Simulation summary

crystal; space group; system; functional; remark; result; expt.
β-TiCu3; -; -1% [010] uniaxial strain; PET-OMAD-S (machine-learned potential); -; lowest zone-center optical phonon frequency (negative if imaginary) 111.4 cm^-1; -
YHf2N3; P63mc; -; DFT (r2SCAN); -; "ρ 10.85 g/cm3; cohesive energy 7.14 eV/atom; total density of states (TDOS) at EF 0.128 per eV per atom"; -
BaPdSi3; I4mm; -; AM05; -; N(E) within ~0.2 eV of EF 0.365 states/eV per atom; -
Zn2Sn; Cmcm; -; DFT (r2SCAN); -; volume per atom 18.7 A^3/atom; -
K3I2Br; P-3m1; -; r2SCAN+SOC; -; "magnitude of the valence-band spin splitting 0.00 meV; valence-band spin-splitting coefficient α 0.00 eV Å; energy separation of the spin-split conduction bands 0.00 meV; spin-splitting parameter α of the conduction band 0.00 eV Å"; -
Ta5Ga3; I4/mcm; -; DFT (r2SCAN); -; ΔEf -0.33 eV/atom; formation enthalpy -226.4 kJ/mol (powder, direct synthesis calorimetry at 1373 K)
filled skutterudite PrFe4Sb12; -; -; DFT (r2SCAN); 4f levels left out; density of states at the Fermi level with spin-orbit coupling 0.22 per eV per atom; -
Sr7CdO8; Fm-3m; -; DFT (r2SCAN); -; computed VBM–CBM gap 3.15 eV; -
GaF3; Cmcm; p-type transport; r2SCAN+SOC; The holes are so heavy that they may hop rather than move in bands, which the calculation assumes; "S (600 K, doping 1e+18 cm⁻³) 841 uV/K; S (600 K, doping 1e+19 cm⁻³) 643 uV/K; S (600 K, doping 1e+20 cm⁻³) 444 uV/K; S (600 K, doping 1e+21 cm⁻³) 249 uV/K"; -
bismoclite (BiOCl); -; two-dimensional (2D) nanosheet, 2-layer slab; rev-vdW-DF2; -; surface electron affinity χ 5.01 eV; -
Ba4CaF10; I4/m; -; DFT (r2SCAN); -; "me* (DOS) 0.55 m0; effective density of states for electrons at T = 300 K 1e+19 cm^-3; spacing of the two lowest CBs 0.48 eV; effective mass of a hole (m*h) 11 m0; hole DOS mass mdh 20 m0; effective density of states in the valence band at 300 K 2.3e+21 cm^-3"; -
PrPtAl; Pnma; -; DFT (r2SCAN); -; volume per atom 21.3 A^3/atom; -
Nb2CoNiSi4; Pm; -; DFT (PBEsol); -; computed VBM–CBM gap 0.00 eV; -
Ga2SnSb; I-42d; -; r2SCAN+rVV10; -; ρλ along the worst axis 19.9 ×10⁻¹⁶ Ω m²; -
CrPt3; P63/mmc; at the lattice parameters of CrCo3; PBEsol+DMFT; -; "largest long-lived d-shell local moment in the paramagnetic state 0.483 Bohr magnetons; largest instantaneous d-electron local moment 1.966 Bohr magnetons; quasiparticle mass enhancement 1.216"; -
Pnma SnS(100)/P63mc CdS(10-10) interface; -; -; r2SCAN+rVV10; -; "interface separation work (W_sep) 0.39 J/m^2; closest atomic contact across the interface 2.77 Å; interface dipole -0.85 eV"; -
NaBa2O; Cmme; -; DFT (PBEsol); -; bulk modulus 11 GPa; -
La2Ni4PdAs3; P-4m2; -; DFT (r2SCAN); -; computed VBM–CBM gap 0.00 eV; -
KYCdCl6; P-31c; -; r2SCAN+rVV10 shifted to the HSE06 gap; -; "refractive index n (λ → ∞) 1.69; high-frequency dielectric constant 2.86; 589 nm refractive index 1.72; Δn (long-wavelength limit) 0.019; birefringence value (Δn) at λ = 589 nm 0.021; Abbe number Vd 40"; -
NaBiSnS3; P21/m; -; DFT (r2SCAN); -; Eg (r2SCAN, no SOC) 1.59 eV; -
Ba6Au3O; Cmc21; -; DFT (r2SCAN); -; "elastic constant C11 36.7 GPa; elastic constant C12 14.0 GPa; elastic constant C13 15.9 GPa; elastic constant C22 39.0 GPa; elastic constant C23 13.4 GPa; elastic constant C33 42.1 GPa"; -
BaSrZnN2; I4mm; -; DFT (r2SCAN); -; wavenumber of the highest-lying longitudinal polar phonon 761 cm^-1; -
Na2HfF6; P-62m; -; hybrid DFT (HSE06); -; computed VBM–CBM gap 9.75 eV; -
BiScO4; Cmmm; 600 K; DFT (r2SCAN); -; "median group speed of heat-carrying modes in the direction of best heat conduction 3.0 km/s; τ_median of heat carriers along the axis of largest κ 4.6 ps"; -